When ordered Mg0.5Hg0.5S0.25Se0.75 [P3m1] is calculated with HISS+SOC, the calculated VBM–CBM gap is 1.28 eV. We ran HISS on C12H4F4Cl2O2 [P-1] and found that its calculated VBM–CBM gap is 2.79 eV. We ran DFT-r2SCAN on Mn13Si2 [P-1] and found that its elongation of the Wulff polyhedron is 1.04, its particle flatness (Wulff model) is 1.1, its area fraction of the dominant facet family in the Wulff shape is 23 %, its Wulff-averaged surface energy is 1.63 J/m², its energy of formation of a 5 nm nanocrystal is 0.100 eV atom⁻¹ and its equilibrium morphology sphericity is 0.94. When Mg2Cd3S3Se2 [R3m] (+3% biaxial strain in the (0001) plane, other dimensions held) is calculated with OFR2, the total energy per atom referenced to zero strain is 15.43 meV atom⁻¹ and the mean in-plane stress (negative in compression) is 3.455 GPa. We ran r²SCAN with HSE06 band edges on O on P's site in CdP2 [Pna21] (site 4a at 0.01 0.73 0.15, in the growth that favours it most) and found that its defect formation energy E^f for a mid-gap Fermi level is 2.35 eV. When V_Sn in cassiterite (stannic oxide) is calculated with DFT-HSE06 (remark: v_Sn(0) can rearrange into a lower defect; the host may rearrange around v_Sn(0); v_Sn can rearrange into a lower defect; shallow levels aren't counted), the maximum stable defect charge q is 0 e. We ran r²SCAN, for the best-conducting or the mean polarisation on InHf3N [Cmcm] (remark: above a zero of ε1 at 1.57 eV that is too damped to count) and found that its ħω_p of the lowest plasmon (most conductive polarisation or polarisation average) is 15.83 eV. We ran r²SCAN+rVV10 on C17H11NdO11 [P-1] and found that its elastic constant C11 is 78.9 GPa, its elastic constant C12 is 21.9 GPa, its elastic constant C13 is 13.2 GPa, its elastic constant C22 is 18.8 GPa, its elastic constant C23 is 17.5 GPa and its elastic constant C33 is 38.7 GPa. When FeCu8Y3Sr6O22 [P2/m] is calculated with r²SCAN+U (remark: the magnetic order is undecided), the total magnetic moment per atom is 0.12 Bohr magnetons per atom. When skutterudite Ir2Sn3S3 is calculated with DFT-r2SCAN, the tin 5s occupation number per atom is 1.5, the band center ε_5s − E_VBM of occupied Sn states is -7.47 eV, the tin 5p occupation number per atom is 2.2, the iridium 5d occupation number per atom is 8.0, the band center ε_5d − E_VBM of occupied Ir states is -2.97 eV and the sulfur 3p occupation number per atom is 4.5. Experimentally, unstrained TiSi2 (Fddd) has a volume of 14.14 Å³/atom (diffraction). We ran DFT-HSE06 on C49 TiSi2 [Cmcm] (+3% uniaxial strain along [001]) and found that its volume per atom is 14.2 Å^3/atom. When hexagonal ZnO(0001)B/trigonal HfSe2(0001), coincidence cell 2 is calculated with r²SCAN+rVV10 with HSE06 band edges, the VBM of ZnO relative to HfSe2 is -0.172 eV and the CBM of ZnO relative to HfSe2 is 1.35 eV. We ran DFT-r2SCAN on V2Nb4Ti3 [P-1] and found that its average partial charge on titanium by Bader partitioning is 0.70 e, its average partial charge on niobium by Bader partitioning is -0.44 e and its average partial charge on vanadium by Bader partitioning is -0.16 e. We ran r²SCAN+rVV10 on the tetragonal Si3Ge(112) [diamond structure (110)]/cubic ZnSe(110) interface and found that its reversible work per unit area to separate the interface into two free surfaces is 1.77 J/m², its d_min across the interface is 2.36 angstrom and its potential energy step across the interfacial dipole layer is 0.30 eV. We ran r²SCAN with HSE06 band edges on V_N in Be2SrN2 [I4/mcm] (growth conditions giving the lowest defect formation energy) (remark: further charges may be stable) and found that its formation energy E_f of the defect with charge +3 for a Fermi level at the top of the valence band is -2.60 eV, its formation energy E_f of the defect with charge +2 for a Fermi level at the top of the valence band is -2.09 eV, its formation energy E_f of the defect with charge +1 for a Fermi level at the top of the valence band is -0.96 eV and its formation energy E_f of the defect with charge 0 for a Fermi level at the top of the valence band is 2.07 eV. When YThPt6 [P4/mmm] is calculated with DFT-r2SCAN, the calculated band gap in the presence of spin-orbit coupling is 0.00 eV. We ran r²SCAN+rVV10 on the aluminum–copper anti-site defect pair in Cr4AlCuTe8 [F-43m] (charge: 0) and found that its energy cost of swapping two nearby atoms is 0.65 eV. When Ba4SbAsO [I4mm] is calculated with r²SCAN+rVV10 and r²SCAN, the piezoelectric stress coefficient e33 maximized over crystal orientation is 0.40 C/m2, the longitudinal piezoelectric d constant maximised over direction is 7.9 pC/N, the max. shear d coefficient is 7.4 pC/N, the magnitude of dh is 2.8 pC/N, the longitudinal g_max is 53.1 mV m/N and the highest thickness coupling coefficient k_t² is 1.6 %. We ran r²SCAN+rVV10 on GdHCl2 [P63/mmc] and found that its sliding energy barrier is 1.14 meV/Å^2. We ran DFT-r2SCAN on Sr5Ca6La [Immm] (remark: With all its spins parallel, the crystal lies 14 meV per spin above this order in r2SCAN, which is far less than in the model. So its spins don't follow the model, and none of these values can be relied on) and found that its site-averaged La spin moment (incl. induced contributions) is 2.31 μ_B. We ran LAK on IrRu [Pmma] and found that its calculated VBM–CBM gap is 0.00 eV. When Mn2BaF6 [P-31m] is calculated with DFT-HSE06, the calculated VBM–CBM gap is 4.60 eV. We ran TM on MgBeSe2 [C2] and found that its volume per atom is 21.1 Å^3/atom. We ran TPSS on IrAsTe [P213] and found that its calculated VBM–CBM gap is 0.82 eV. We ran DFT-r2SCAN on InIrGe [P4/nmm] and found that its germanium 4s occupation number per atom is 1.4, its band center ε_4s − EF of occupied Ge states is -9.26 eV, its germanium 4p occupation number per atom is 2.5 and its band center ε_4p − EF of occupied Ge states is -4.12 eV. We ran DFT-HSE06 on ordered Sc0.25In0.25Al0.5N [C2/m] and found that its lowest optical phonon frequency at Γ (imaginary shown as negative) is 171.8 cm⁻¹. We ran r²SCAN+rVV10 with HSE06 band edges on a film of cubic AcH2(110) on B3 AlSb(110) (remark: this method failed a lab check: a barrier's change between two metals on one substrate) and found that its Schottky barrier Φn is 0.52 eV and its Schottky barrier Φp is 1.04 eV. When Sn7Co3 [Im-3m] is calculated with DFT-r2SCAN, the imaginary part of the interband dielectric function at 0.5 eV is 43, the imaginary part of the interband dielectric function at 0.75 eV is 67, the imaginary part of the interband dielectric function at 1 eV is 42, the imaginary part of the interband dielectric function at 1.25 eV is 31, the imaginary part of the interband dielectric function at 1.5 eV is 32 and the imaginary part of the interband dielectric function at 2 eV is 32. When AcTlI4 [C2/m] is calculated with r²SCAN+rVV10, the Tl-site Vzz is 7.30 ×10²¹ V/m², the Tl-site field-gradient asymmetry parameter is 0.12, the Ac-site Vzz is -16.3 ×10²¹ V/m² and the Ac-site field-gradient asymmetry parameter is 0.76. When NiPt2Cu3 [P3m1] is calculated with DFT-PBEsol, the ΔHf is -0.02 eV atom⁻¹. When Na2FeU2(C2O4)6·4H2O [P-1] is calculated with r²SCAN+U shifted to the HSE06 gap, the refractive index at 589 nm in a direction 33° from the a axis is 1.69, the refractive index at 589 nm for light polarized at 55° to b is 1.73 and the n(589 nm) at 32° from c is 1.79. When Sr2Pd4Ga3Bi [P-4m2] is calculated with DFT-r2SCAN, the average partial charge on strontium by Bader partitioning is 1.43 e, the average partial charge on palladium by Bader partitioning is -0.84 e, the average partial charge on gallium by Bader partitioning is 0.18 e and the average partial charge on bismuth by Bader partitioning is -0.04 e.